We ran HSE12 on the (110) surface of Cd2ZnSe3 (space group Cmc21) (12.3 Å film) and found that its computed E_g^dir is 2.650 eV. As measured, bulk Cd2ZnSe3 (alloy, P63mc) has a band gap of 1.99 eV (295 K, photoluminescence).
We ran r²SCAN on a (10-11)-oriented rhombohedral Hf8C4N surface (space group R-3m, no. 166) (top layer half a plane of C, then 4 Hf) and found that its outward displacement of the outermost C atoms relative to the slab centre is -0.29 angstrom.
We ran r2SCAN+U on Tb3Fe5O12 (space group Ia-3d) and found that its Tb 5d orbital occupancy per atom is 1.2, its centroid of the occupied Tb 5d PDOS (E_VBM = 0) is -3.26 eV, its Fe 3d orbital occupancy per atom is 5.7, its centroid of the occupied Fe 3d PDOS (E_VBM = 0) is -5.32 eV, its O 2p orbital occupancy per atom is 5.1 and its centroid of the occupied O 2p PDOS (E_VBM = 0) is -2.65 eV.
When Ta2O5 (100) deposited on MgPdF6 (01-12) is calculated with r2SCAN+rVV10, the ideal work of separation is 0.561 J/m^2, the minimum interfacial distance is 2.22 angstrom and the interface dipole potential is 0.0402 eV.
We ran HSE06 on orthorhombic La3GaSi3 (lanthanum gallium silicide) (space group Imm2, no. 44) and found that its max. abs. magnetic moment per La atom (within atomic spheres) is 0.15 μB.
We ran r²SCAN on hexagonal Gd-Hg compound GdHg3 (space group P6_3/mmc, no. 194) and found that its size of the spin moment per gadolinium atom with spin-orbit interaction included is 7.16 μB.
When orthorhombic Tl2PdI2Br2 (space group Pmm2, no. 25) is calculated with r2SCAN+rVV10, the electron band mass is 0.62 m_e.
When a-Al0.57Hf0.43O0.686N0.686 is calculated with r2SCAN+rVV10 (remark: a learned potential made the glass), the mass per unit volume is 6.62 g/cm3.
We ran r²SCAN on tetragonal Sr2Cu4GeAs3 (space group P-4m2, no. 115) and found that its Sr 4d partial density of states at the Fermi level per eV per Sr atom is 0.18, its Cu 3d partial density of states at the Fermi level per eV per Cu atom is 0.18, its Ge 4s partial density of states at the Fermi level per eV per Ge atom is 0.025, its Ge 4p partial density of states at the Fermi level per eV per Ge atom is 0.47, its As 4s partial density of states at the Fermi level per eV per As atom is 0.021 and its As 4p partial density of states at the Fermi level per eV per As atom is 0.44.
When tetragonal Ti2Pt2NiCuAl2 (space group P-4m2, no. 115) (P = 10 GPa) is calculated with HSE06, the computed bandgap energy is 0.0 eV.
When LaCuBN (space group P4/nmm) is calculated with r²SCAN, the B 2p orbital occupancy per atom is 2.2, the occupied B 2p band center relative to the Fermi level is -3.97 eV, the N 2p orbital occupancy per atom is 3.9 and the occupied N 2p band center relative to the Fermi level is -4.28 eV.
When tetragonal Mg-Pt-Zn compound Mg4Pt3Zn (space group I4/mmm, no. 139) is calculated with r²SCAN, the σ_abs/V for a small spherical nanoparticle in water at λ = 400–700 nm is 19 μm²/μm³ and the σ_abs/V for a small spherical nanoparticle in water at λ = 700–1350 nm is 2.9 μm²/μm³.